First-principles data

Experimentally, Na3BiO4 (P2/c) has a band gap of 2.61 eV (monoclinic, powder). Within evGW0, Na3BiO4 [P2/c] is found to have a calculated Eg of 3.55 eV.